With PBEsol+DMFT, we obtain for CaCo2Sn2 in I4/mmm a calculated VBM–CBM gap of 0.00 eV. Calculations on CsTlF3 in Fm-3m with DFT (r2SCAN) yield a shear modulus of elasticity of 12.1 GPa, an E-modulus of 32.7 GPa, a Poisson's ratio ν of 0.35, a D_calc of 5.97 g cm⁻³, a bulk modulus of 36.2 GPa and an A_U of 2.5. Calculations on BaCdP4O12 in P21/c with DFT (r2SCAN) yield a principal component of the electric field gradient at the barium site of -8.80 ×10²¹ V/m², a quadrupole asymmetry parameter for barium of 0.92, a magnitude of the Ba quadrupole coupling constant of 50.2 MHz, a frequency of the uppermost Ba NQR line of 28.5 MHz, a principal component of the electric field gradient at the cadmium site of -4.98 ×10²¹ V/m² and a quadrupole asymmetry parameter for cadmium of 0.65. Calculations on CaFe3Si2O8(OH) in P21/c with r2SCAN+U yield a pressure derivative of the band gap of -20.1 meV/GPa, a calculated volumetric deformation potential of the energy gap of 2.72 eV, a calculated direct-gap volume deformation potential a_V of 2.71 eV, a logarithmic volume derivative of the magnetic moment of 0.04 and a bulk modulus of 136 GPa. Calculations on iron incorporated on the gallium sublattice in rock-salt gallium monotelluride (1 in 27) with DFT (LDA) (remark: doubtful) yield a D(E) averaged from about 0.4 eV below to about 0.4 eV above E_F of 0.411 states/eV per atom. Calculations on Ca4NBiTe in Cmcm with DFT (PBEsol) (remark: without LO-TO splitting) yield an ω_max(Γ) of 444 cm-1. With DFT (r2SCAN), we obtain for BeGaBO4 in I-4 a formation energy of -2.50 eV atom⁻¹. With DFT (r2SCAN), we obtain for Ag2HgGeS4 in Pc a mean atoms-in-molecules (AIM) basin volume for Ag of 22.2 Å³, a mean atoms-in-molecules (AIM) basin volume for Hg of 24.6 Å³, a mean atoms-in-molecules (AIM) basin volume for Ge of 13.2 Å³ and a mean atoms-in-molecules (AIM) basin volume for S of 25.8 Å³. Calculations on MgZr6O12 in R-3 with DFT (r2SCAN) yield a D_calc of 5.68 g cm⁻³, an E_hull (compound itself excluded from the hull) of 66 meV/atom, an E_coh of 7.19 eV atom⁻¹ and a Fermi-level density of states of 0.20 per eV per atom. With r2SCAN shifted to the HSE06 gap, we obtain for Al2S3 (aluminium sulphide) in C2/m a refractive index along the b axis at 589 nm of 2.41, a refractive index at 589 nm in a direction 12° from the a axis of 2.43 and a refractive index at 25° from [001] at a wavelength of 589 nm of 2.44. Calculations on C15H11NO3S in P-1 with r2SCAN+rVV10 yield an effective mass of holes at 21° to the ac-plane normal of 6.0 mₑ and a hole effective mass at 3° from the a axis of 6.5 mₑ. In experiments on Cu2CdSnSe4 (I-42m), the volume is 24.26 Å³/atom (diffraction). With DFT (PBEsol), we obtain for Cu2CdSnSe4 (copper cadmium tin selenide) in Amm2 a mean atomic volume of 24.2 Å³/atom. With DFT (r2SCAN), we obtain for TaNbGaB in P-3m1 an interband contribution to ε_2 at 0.5 eV of 32, an interband contribution to ε_2 at 0.75 eV of 28, an interband contribution to ε_2 at 1 eV of 27, an interband contribution to ε_2 at 1.25 eV of 26, an interband contribution to ε_2 at 1.5 eV of 21 and an interband contribution to ε_2 at 2 eV of 18. With DFT (r2SCAN), we obtain for Ca7Ge3N2 in Cmmm a plasma frequency ω_p of 1.87 eV, an rms Fermi velocity ⟨v_F²⟩^(1/2) of 4.26 ×10⁵ m/s, a bulk resistivity × electron mean free path of 67.5 ×10⁻¹⁶ Ω m², a smallest principal plasma frequency of 0.46 eV, a maximum Drude plasma frequency of 2.63 eV and a product of bulk resistivity and mean free path (ρ_0λ) along the optimal axis of 33.2 ×10⁻¹⁶ Ω m². Calculations on CaSn2O5 in Cmcm (at 300 K) with DFT (r2SCAN) yield a frequency ω at which the normalized cumulative κ_L of 100 nm grains reaches 50% of 98 cm-1 and a frequency ω at which the normalized cumulative κ_L of 100 nm grains reaches 90% of 370 cm-1. With DFT (r2SCAN), we obtain for InSbO4 (indium antimonate) in P21/c a vibrational Helmholtz free energy at 50 K of 70 meV/atom, a vibrational Helmholtz free energy at 100 K of 69 meV/atom, a vibrational Helmholtz free energy at 200 K of 61 meV/atom, a vibrational Helmholtz free energy at 298 K of 45 meV/atom, a vibrational Helmholtz free energy at 600 K of -37 meV/atom and a vibrational Helmholtz free energy at 1000 K of -201 meV/atom.